SCAN gives C15 Mo$_2$Zr a C$_{33}$ of 262 GPa, a C$_{44}$ of 65.4 GPa and a C$_{66}$ of 65.4 GPa.

r²SCAN+D3 predicts that diamond cubic Si (Fd-3m, No. 227) has a C$_{33}$ of 169 GPa, a C$_{44}$ of 82.2 GPa and a C$_{66}$ of 82.2 GPa. When it is measured, the C33 is 165.7 GPa (single crystal, literature standard; sample axes, axes 1 and 2 not cube axes) and the C44 is 79.6 GPa (cubic, single crystal, 298 K).

MS2 predicts that tiemannite (HgSe) has a C$_{33}$ of 59.5 GPa, a C$_{44}$ of 20.5 GPa and a C$_{66}$ of 20.5 GPa. Measurements on it find a C44 of 22 GPa (at 300 K, by pulse-echo sound-velocity measurements).

r²SCAN predicts that Ti$_6$C (P-31m, No. 162) has a C$_{33}$ of 249.7 GPa, a C$_{44}$ of 71.65 GPa, a Poisson's ratio (Voigt–Reuss–Hill average) of 0.256, a longitudinal sound speed in the polycrystalline material of 7.214 km s⁻¹, a polycrystalline shear wave velocity of 4.130 km s⁻¹ and a Θ$_D$ (elastic) of 544.3 K.

r²SCAN+rVV10 predicts that rock-salt RbCl has a C$_{33}$ of 46.5 GPa, a C$_{44}$ of 4.4 GPa and a C$_{66}$ of 4.4 GPa. Experiment gives it a C44 of 4.7 GPa (single crystal, 300 K).

r²SCAN predicts that NbHfN (P4/nmm, No. 129) has a C$_{33}$ of 408.6 GPa, a C$_{44}$ of 117.2 GPa, a Poisson's ratio (Voigt–Reuss–Hill average) of 0.269, a longitudinal sound speed in the polycrystalline material of 5.821 km s⁻¹, a polycrystalline shear wave velocity of 3.273 km s⁻¹ and a Θ$_D$ (elastic) of 449.3 K.

rev-vdW-DF2 predicts that B2 AgMg (Pm-3m, No. 221) has a C$_{33}$ of 85.5 GPa, a C$_{44}$ of 49.5 GPa and a C$_{66}$ of 49.5 GPa. In the lab, it shows a C44 of 47.5 GPa (at 300 K, by ultrasonic pulse-echo, on a single crystal).

PBEsol predicts that MoZr$_3$C$_4$ (I4/mmm, No. 139) has a C$_{33}$ of 566.0 GPa, a C$_{44}$ of 159.1 GPa, a Poisson's ratio (Voigt–Reuss–Hill average) of 0.214, a longitudinal sound speed in the polycrystalline material of 8.390 km s⁻¹, a polycrystalline shear wave velocity of 5.059 km s⁻¹ and a Θ$_D$ (elastic) of 728.4 K.

PBEsol predicts that Mg2Cd3Se5 (I-4m2) has a C$_{33}$ of 59.48 GPa, a C$_{44}$ of 21.93 GPa, a Poisson's ratio (Voigt–Reuss–Hill average) of 0.364, a longitudinal sound speed in the polycrystalline material of 3.855 km s⁻¹, a polycrystalline shear wave velocity of 1.782 km s⁻¹ and a Θ$_D$ (elastic) of 198.3 K.

PBEsol predicts that Pt$_8$Hf (I4/mmm, No. 139) has a C$_{33}$ of 361.6 GPa, a C$_{44}$ of 124.0 GPa, a Poisson's ratio (Voigt–Reuss–Hill average) of 0.339, a longitudinal sound speed in the polycrystalline material of 4.385 km s⁻¹, a polycrystalline shear wave velocity of 2.163 km s⁻¹ and a Θ$_D$ (elastic) of 290.8 K.

PBEsol gives Al$_9$Y$_2$La (R-3m, No. 166) a C$_{33}$ of 151.5 GPa, a C$_{44}$ of 41.52 GPa, a Poisson's ratio (Voigt–Reuss–Hill average) of 0.267, a longitudinal sound speed in the polycrystalline material of 5.952 km s⁻¹, a polycrystalline shear wave velocity of 3.357 km s⁻¹ and a Θ$_D$ (elastic) of 412.0 K.

PBEsol predicts that WNb$_3$Ta$_2$C$_6$ (P3m1, No. 156) has a C$_{33}$ of 572.8 GPa, a C$_{44}$ of 269.1 GPa, a Poisson's ratio (Voigt–Reuss–Hill average) of 0.234, a longitudinal sound speed in the polycrystalline material of 7.441 km s⁻¹, a polycrystalline shear wave velocity of 4.387 km s⁻¹ and a Θ$_D$ (elastic) of 653.7 K.

HSE06 gives Mo$_2$Ta$_2$CN (P-3m1, No. 164) a C$_{33}$ of 482.7 GPa, a C$_{44}$ of 120.7 GPa, a Poisson's ratio (Voigt–Reuss–Hill average) of 0.308, a longitudinal sound speed in the polycrystalline material of 6.053 km s⁻¹, a polycrystalline shear wave velocity of 3.189 km s⁻¹ and a Θ$_D$ (elastic) of 452.5 K.

r²SCAN predicts that AuAgTe$_4$ (P2/c, No. 13) has a C$_{33}$ of 76.2 GPa, a C$_{44}$ of 14.9 GPa and a C$_{66}$ of 23.1 GPa.

PBEsol gives Y$_4$SeO$_2$ (R-3m, No. 166) a C$_{33}$ of 165.7 GPa, a C$_{44}$ of 45.35 GPa, a Poisson's ratio (Voigt–Reuss–Hill average) of 0.274, a longitudinal sound speed in the polycrystalline material of 5.315 km s⁻¹, a polycrystalline shear wave velocity of 2.965 km s⁻¹ and a Θ$_D$ (elastic) of 368.9 K.

r²SCAN+D4 predicts that Bi$_{12}$SiO$_{20}$ (I23, No. 197) has a C$_{33}$ of 138 GPa, a C$_{44}$ of 25.7 GPa and a C$_{66}$ of 25.7 GPa. When Bi12SiO20 (I23) is measured, the C44 is 24.7 GPa.

PBEsol predicts that Au$_5$MgSr (I-4m2, No. 119) has a C$_{33}$ of 178.2 GPa, a C$_{44}$ of 21.81 GPa, a Poisson's ratio (Voigt–Reuss–Hill average) of 0.378, a longitudinal sound speed in the polycrystalline material of 3.218 km s⁻¹, a polycrystalline shear wave velocity of 1.427 km s⁻¹ and a Θ$_D$ (elastic) of 177.8 K.

PBEsol predicts that LuNiC2 (P4/nmm) has a C$_{33}$ of 410.1 GPa, a C$_{44}$ of 82.57 GPa, a Poisson's ratio (Voigt–Reuss–Hill average) of 0.270, a longitudinal sound speed in the polycrystalline material of 5.797 km s⁻¹, a polycrystalline shear wave velocity of 3.252 km s⁻¹ and a Θ$_D$ (elastic) of 489.9 K. As measured, LuNiC2 (monoclinic CDW superstructure, Cm) has a Debye temperature of 500 K (single crystal, calorimetric, low temperature specific heat).

PBEsol gives Al$_2$MgP$_2$ (P6$_3$/mmc, No. 194) (on the lattice of MgIn2P2) a C$_{33}$ of 91.06 GPa, a C$_{44}$ of 19.67 GPa, a Poisson's ratio (Voigt–Reuss–Hill average) of 0.200, a longitudinal sound speed in the polycrystalline material of 5.972 km s⁻¹, a polycrystalline shear wave velocity of 3.656 km s⁻¹ and a Θ$_D$ (elastic) of 426.1 K.

PBEsol gives RbK4AuAs2 (R-3m) a C$_{33}$ of 45.20 GPa, a C$_{44}$ of 3.43 GPa and a Poisson's ratio (Voigt–Reuss–Hill average) of 0.331.

vdW-DF3-opt2 predicts that wurtzite CdS (P6$_3$mc, No. 186) has a C$_{33}$ of 90.0 GPa, a C$_{44}$ of 13.6 GPa and a C$_{66}$ of 14.9 GPa. When it is measured, the C33 is 93.8 GPa (wurtzite, 300 K), the C44 is 14.9 GPa (hexagonal, single crystal, constant electric field) and the C66 is 16.3 GPa (300 K).

r²SCAN+rVV10 gives GeSb (R3m, No. 160) (on the lattice of SiSb) a C$_{33}$ of 25.94 GPa, a C$_{44}$ of 12.80 GPa and a Poisson's ratio (Voigt–Reuss–Hill average) of 0.239.

LDA gives RuHfBr$_6$ (P-31m, No. 162) a C$_{33}$ of 70.39 GPa, a C$_{44}$ of 8.78 GPa and a Poisson's ratio (Voigt–Reuss–Hill average) of 0.264.

PBE+D3 gives InVO4 (Cmcm) a C$_{33}$ of 138 GPa, a C$_{44}$ of 43.9 GPa and a C$_{66}$ of 33.8 GPa.